C33: calculated and measured

2H-NbSe2
- calculated, rVV10: 53.17 GPa
- calculated, r2SCAN+rVV10: 42.2 GPa
- calculated, r2SCAN+D3(BJ): 48.75 GPa
- calculated, vdW-DF-C09: 57.04 GPa
- lab: 54 GPa
- lab: 52 GPa
- lab: 42 GPa (inelastic neutron scattering)

β-Si3N4
- calculated, PET-MAD-S 1.6 (machine-learned potential): 525.4 GPa
- calculated, PBE: 520.4 GPa
- calculated, r²SCAN: 570 GPa
- calculated, PBEsol: 532 GPa
- calculated, PET-OMat-S (machine-learned potential): 507.1 GPa
- calculated, PET-OMAD-S (machine-learned potential): 496.3 GPa
- calculated, non-SCC DFTB (tight binding): 622.9 GPa
- calculated, CHGNet 0.3.0 (machine-learned potential): 382.5 GPa
- lab: 600 GPa (β, single crystal, single-crystal grains in sintered ceramic)
- lab: 574 GPa (single crystal, Brillouin scattering)

C40 VSi2 (P6222)
- calculated, PBEsol: 467.4 GPa
- calculated, r²SCAN: 466 GPa
- calculated, PET-OMAD-S (machine-learned potential): 396.5 GPa
- calculated, PBE: 438 GPa
- calculated, MACE-MPA-0 (machine-learned potential): 467.5 GPa
- calculated, LDA: 477 GPa
- lab: 422.3 GPa (experimental value quoted from Chu et al. 1996)

calomel (HgCl)
- calculated, LDA: 85.27 GPa
- calculated, rev-vdW-DF2: 76.33 GPa
- calculated, r2SCAN+rVV10: 85.98 GPa
- lab: 80.4 GPa (calomel, single crystal, 293 K)
- lab: 80.1 GPa (Brillouin scattering)

hcp Zn (P63/mmc)
- calculated, r2SCAN+D3: 79.8 GPa
- calculated, OFR2: 61.6 GPa
- calculated, PBEsol: 79.6 GPa
- calculated, r2SCAN+D4: 74.5 GPa
- calculated, PBE: 58.7 GPa
- calculated, HSEsol: 70.1 GPa
- calculated, HSE06: 61.4 GPa
- calculated, vdW-DF-cx: 70 GPa
- lab: 61 GPa (single crystal, 298 K, adiabatic)
- lab: 64 GPa (hexagonal, single crystal)
- lab: 63.47 GPa (single crystal, 295 K)
- lab: 61.8 GPa (hexagonal, single crystal, 298 K)

hcp Ti
- calculated, PET-OMat-S (machine-learned potential): 202.6 GPa
- calculated, PBE0: 256 GPa
- calculated, r2SCAN0: 271 GPa
- calculated, HSE06: 229 GPa
- calculated, r²SCAN: 197.9 GPa
- calculated, CHGNet 0.3.0 (machine-learned potential): 87.84 GPa
- calculated, LDA: 205 GPa
- calculated, PBEsol: 199.3 GPa
- lab: 180.7 GPa (α, hexagonal close-packed, single crystal, 298 K, adiabatic)
- lab: 181 GPa (α (hcp), single crystal, 298 K)
- lab: 189.4 GPa (hcp, single crystal, 73 K)
- lab: 180 GPa (hexagonal, single crystal)

chalcopyrite CdGeAs2
- calculated, PBEsol: 80.13 GPa
- calculated, vdW-DF2: 55.6 GPa
- calculated, AM05: 78 GPa
- calculated, PBE: 71 GPa
- calculated, HSE06: 83.7 GPa
- calculated, r2SCAN+D4: 83.1 GPa
- calculated, HSEsol: 90.4 GPa
- calculated, PBE0: 85.4 GPa
- lab: 83.4 GPa (tetragonal, single crystal, 298 K)
- lab: 86.6 GPa (single crystal)

rutile-type NiF2
- calculated, r²SCAN: 223 GPa
- calculated, LDA: 241 GPa
- calculated, HSE06: 218 GPa
- calculated, PBE+U: 194 GPa
- calculated, optB86b-vdW: 208 GPa
- calculated, PBE0: 220 GPa
- calculated, AM05: 207 GPa
- calculated, PBEsol: 215 GPa
- lab: 220.8 GPa (300 K, ultrasonic pulse superposition)

3R-MoS2 (R3m)
- calculated, PBE+D3(BJ): 58.14 GPa
- calculated, PET-MAD-S 1.6+D3(BJ) (machine-learned potential): 50.43 GPa
- calculated, SevenNet-l3i5+D3(BJ) (machine-learned potential): 67.56 GPa
- calculated, LDA: 58.8 GPa
- calculated, r2SCAN+rVV10: 44.7 GPa
- calculated, r2SCAN+rVV10 and r2SCAN: 43.9 GPa
- lab: 48.32 GPa (3-layer polytype, Raman interlayer breathing modes)

dolomite CaMg(CO3)2
- calculated, LDA: 121 GPa
- calculated, revPBE: 98.6 GPa
- calculated, r²SCAN: 116 GPa
- calculated, PBE: 105 GPa
- calculated, PBEsol: 110.8 GPa
- calculated, PBE0: 114 GPa
- calculated, BLYP: 104 GPa
- calculated, HSE06: 114 GPa
- lab: 112.8 GPa (ultrasonic)
- lab: 113 GPa (dolomite, 298 K)
- lab: 115 GPa (Brillouin scattering)

2H epsilon-GaSe
- calculated, PET-MAD-S 1.6+D3(BJ) (machine-learned potential): 36.68 GPa
- calculated, r2SCAN+rVV10 and r2SCAN: 32 GPa
- calculated, PBE+D3(BJ): 34.48 GPa
- calculated, LDA: 29.48 GPa
- calculated, PET-OMAD-S+D3(BJ) (machine-learned potential): 54.9 GPa
- calculated, r2SCAN+rVV10: 32.3 GPa
- lab: 35.1 GPa (Brillouin scattering by Chiang et al.)
- lab: 34 GPa (295 K, ultrasound)
- lab: 35.7 GPa (ε, single crystal, Brillouin scattering)

brucite (Mg(OH)2)
- calculated, revPBE+D3: 84.7 GPa
- calculated, r2SCAN+rVV10: 79.5 GPa
- calculated, optB86b-vdW: 65.3 GPa
- calculated, PBE: 35.4 GPa
- calculated, PBEsol: 73.6 GPa
- calculated, LDA: 111 GPa
- calculated, r²SCAN: 63.8 GPa
- calculated, r2SCAN+D4: 73.5 GPa
- lab: 46.3 GPa (brucite, trigonal, single crystal, 300 K, Brillouin scattering)

rhombohedral Sb (R-3m)
- calculated, PBE0: 33.7 GPa
- calculated, PBE: 35.78 GPa
- calculated, PBE+D3: 55.2 GPa
- calculated, PBEsol: 52.41 GPa
- calculated, rev-vdW-DF2: 42.2 GPa
- calculated, PET-OMAD-S (machine-learned potential): 48.48 GPa
- calculated, r2SCAN+D3: 42.2 GPa
- calculated, r2SCANh: 31 GPa
- lab: 44.5 GPa (single crystal, 298 K)
- lab: 42.73 GPa (single crystal, 298 K)

α-Al2O3
- calculated, r2SCAN+D3: 511 GPa
- calculated, SCAN: 514 GPa
- calculated, HSE06+D3: 518 GPa
- calculated, LDA: 492 GPa
- calculated, vdW-DF-cx: 465 GPa
- calculated, HSE06: 503 GPa
- calculated, PBE: 452.6 GPa
- calculated, PBEsol: 466 GPa
- lab: 499 GPa (α (sapphire), single crystal)

NbP (I41md)
- calculated, SevenNet-0 (machine-learned potential): 229.3 GPa
- calculated, PBEsol: 279.6 GPa
- calculated, WC: 278.7 GPa
- calculated, MACE-MPA-0 (machine-learned potential): 295.5 GPa
- calculated, PET-OMat-S (machine-learned potential): 249.5 GPa
- calculated, LDA: 283.8 GPa
- calculated, r²SCAN: 277.8 GPa
- calculated, PBE: 260.6 GPa
- lab: 270 GPa (tetragonal non-centrosymmetric, single crystal, 77 K, ultrasound pulse-echo)
- lab: 280 GPa (tetragonal, 1.8 K, ultrasound pulse-echo with density)

rutile FeF2 (P42/mnm)
- calculated, PBE: 151 GPa
- calculated, BEEF-vdW: 140 GPa
- calculated, rev-vdW-DF2: 166 GPa
- calculated, HSE06: 168 GPa
- calculated, PBEsol: 147 GPa
- calculated, r²SCAN: 178 GPa
- calculated, rVV10: 169 GPa
- calculated, PBE0: 170 GPa
- lab: 184 GPa (1.5 K)
- lab: 173.2 GPa (298 K)